First-principles data

[r²SCAN] SrZrTeO6 (space group No. 163): modulus of rigidity (G) = 44.7 GPa, Young's modulus of elasticity = 116 GPa, lateral contraction ratio ν = 0.30, density = 5.00 g/cm3, B = 82.7 GPa, universal anisotropy index (5G_V/GR + KV/KR − 6) = 1.1
[r2SCAN+U] Magnéli phase trivanadium pentoxide (space group No. 13): modulus of rigidity (G) = 94.0 GPa, Young's modulus of elasticity = 245 GPa, lateral contraction ratio ν = 0.31, density = 4.69 g/cm3, B = 210 GPa, universal anisotropy index (5G_V/GR + KV/KR − 6) = 0.23; vs expt.: density = 4.76 g/cm³ (Magnéli phase), bulk modulus = 269 GPa (single crystal, isothermal, linear PV fit, diamond anvil cell XRD)
[r2SCAN+rVV10] Ba5Bi3O (space group No. 140): modulus of rigidity (G) = 20.2 GPa, Young's modulus of elasticity = 49.0 GPa, lateral contraction ratio ν = 0.22, density = 6.40 g/cm3, B = 28.8 GPa, universal anisotropy index (5G_V/GR + KV/KR − 6) = 0.32
[r²SCAN] Ag2Zn4Al3 (space group No. 12): modulus of rigidity (G) = 27.9 GPa, Young's modulus of elasticity = 76.0 GPa, lateral contraction ratio ν = 0.36, density = 6.55 g/cm3, B = 88.9 GPa, universal anisotropy index (5G_V/GR + KV/KR − 6) = 1.3
[r²SCAN] MgPt4In3 (space group No. 139): modulus of rigidity (G) = 36.8 GPa, Young's modulus of elasticity = 102 GPa, lateral contraction ratio ν = 0.39, density = 13.9 g/cm3, B = 154 GPa, universal anisotropy index (5G_V/GR + KV/KR − 6) = 5.6
[r²SCAN] SrZnCr2O8 (space group No. 148): modulus of rigidity (G) = 32.3 GPa, Young's modulus of elasticity = 82.7 GPa, lateral contraction ratio ν = 0.28, density = 4.28 g/cm3, B = 61.2 GPa, universal anisotropy index (5G_V/GR + KV/KR − 6) = 0.47
[r²SCAN] Ti2Mn (space group No. 139): modulus of rigidity (G) = 39 GPa
[r²SCAN] Mg6GeO8 (space group No. 225): modulus of rigidity (G) = 113 GPa, Young's modulus of elasticity = 272 GPa, lateral contraction ratio ν = 0.20, density = 3.90 g/cm3, B = 151 GPa, universal anisotropy index (5G_V/GR + KV/KR − 6) = 0.15
[r²SCAN] LaMgIrO6 (space group No. 149): modulus of rigidity (G) = 42.8 GPa, Young's modulus of elasticity = 115 GPa, lateral contraction ratio ν = 0.34, density = 6.22 g/cm3, B = 121 GPa, universal anisotropy index (5G_V/GR + KV/KR − 6) = 0.75
[r²SCAN] zinc metasilicate (space group No. 161): modulus of rigidity (G) = 155 GPa, Young's modulus of elasticity = 389 GPa
[r²SCAN] Rh3Sb (space group No. 221): modulus of rigidity (G) = 113 GPa, Young's modulus of elasticity = 291 GPa, lateral contraction ratio ν = 0.29, density = 11.8 g/cm3, B = 227 GPa, universal anisotropy index (5G_V/GR + KV/KR − 6) = 0.13
[r2SCAN+U] CaCu2(BO3)2 (space group No. 121): modulus of rigidity (G) = 33 GPa, Young's modulus of elasticity = 89 GPa
[r²SCAN] Sc2Mg3Si3 (space group No. 193): modulus of rigidity (G) = 49 GPa, Young's modulus of elasticity = 120 GPa
[r²SCAN] Ir2Te3 (space group No. 60): modulus of rigidity (G) = 72 GPa, Young's modulus of elasticity = 184 GPa
[r2SCAN+rVV10] beryllium diphosphide (space group No. 15): modulus of rigidity (G) = 78 GPa, Young's modulus of elasticity = 184 GPa
[r²SCAN] YSc2MgPt2 (space group No. 164): modulus of rigidity (G) = 31.4 GPa, Young's modulus of elasticity = 84.2 GPa, lateral contraction ratio ν = 0.34, density = 8.03 g/cm3, B = 84.7 GPa, universal anisotropy index (5G_V/GR + KV/KR − 6) = 0.21
[r²SCAN] Sc2NiPtSb2 (space group Pm): modulus of rigidity (G) = 65.2 GPa, Young's modulus of elasticity = 165 GPa, lateral contraction ratio ν = 0.27, density = 8.09 g/cm3, B = 117 GPa, universal anisotropy index (5G_V/GR + KV/KR − 6) = 0.02
[r²SCAN] La2Au4ZnGa3 (space group P-4m2): modulus of rigidity (G) = 29.7 GPa, Young's modulus of elasticity = 81.1 GPa, lateral contraction ratio ν = 0.37, density = 10.7 g/cm3, B = 101 GPa, universal anisotropy index (5G_V/GR + KV/KR − 6) = 0.71
[r2SCAN+U] layered LiCoO2 (space group R-3m): modulus of rigidity (G) = 105 GPa, Young's modulus of elasticity = 260 GPa, lateral contraction ratio ν = 0.24, density = 5.10 g/cm3, B = 158 GPa, universal anisotropy index (5G_V/GR + KV/KR − 6) = 0.81; vs expt.: shear modulus = 80 GPa (pulse-echo ultrasound), Young's modulus = 191 GPa (nanoindentation), Poisson's ratio = 0.24 (pulse-echo ultrasound), density = 5.05 g/cm³ (layered rhombohedral), bulk modulus = 149.2 GPa
[r²SCAN] HfIrPdZn (space group No. 119): modulus of rigidity (G) = 74.2 GPa, Young's modulus of elasticity = 198 GPa, lateral contraction ratio ν = 0.33, density = 14.4 g/cm3, B = 197 GPa, universal anisotropy index (5G_V/GR + KV/KR − 6) = 0.92
[r²SCAN] MgCo5Zn7 (space group No. 44): modulus of rigidity (G) = 46.0 GPa, Young's modulus of elasticity = 122 GPa, lateral contraction ratio ν = 0.33, density = 7.40 g/cm3, B = 116 GPa, universal anisotropy index (5G_V/GR + KV/KR − 6) = 2.2
[r²SCAN] Ca2Ru2GeSi (space group No. 99): modulus of rigidity (G) = 45.1 GPa, Young's modulus of elasticity = 112 GPa, lateral contraction ratio ν = 0.24, density = 5.22 g/cm3, B = 65.9 GPa, universal anisotropy index (5G_V/GR + KV/KR − 6) = 1.1
[r²SCAN] Pd9AgBi2 (space group P4/mmm): modulus of rigidity (G) = 39.3 GPa, Young's modulus of elasticity = 108 GPa, lateral contraction ratio ν = 0.38, density = 12.4 g/cm3, B = 147 GPa, universal anisotropy index (5G_V/GR + KV/KR − 6) = 1.2
[r²SCAN] NbPd4Au (space group C2/m): modulus of rigidity (G) = 58.3 GPa, Young's modulus of elasticity = 159 GPa, lateral contraction ratio ν = 0.37, density = 12.7 g/cm3, B = 198 GPa, universal anisotropy index (5G_V/GR + KV/KR − 6) = 1.6
[r²SCAN] Ca2Ni4AsP3 (space group No. 115): modulus of rigidity (G) = 52.2 GPa, Young's modulus of elasticity = 137 GPa, lateral contraction ratio ν = 0.32, density = 5.43 g/cm3, B = 123 GPa, universal anisotropy index (5G_V/GR + KV/KR − 6) = 0.12
[r²SCAN] Ti2Pd2GaSb (space group No. 122): modulus of rigidity (G) = 51.7 GPa, Young's modulus of elasticity = 137 GPa, lateral contraction ratio ν = 0.33, density = 7.46 g/cm3, B = 134 GPa, universal anisotropy index (5G_V/GR + KV/KR − 6) = 0.48
[r²SCAN] Y2Rh3Al (space group No. 166): modulus of rigidity (G) = 50.3 GPa, Young's modulus of elasticity = 134 GPa, lateral contraction ratio ν = 0.34, density = 8.00 g/cm3, B = 137 GPa, universal anisotropy index (5G_V/GR + KV/KR − 6) = 1.6
[r²SCAN] Sc2SeS (space group No. 194): modulus of rigidity (G) = 59 GPa, Young's modulus of elasticity = 147 GPa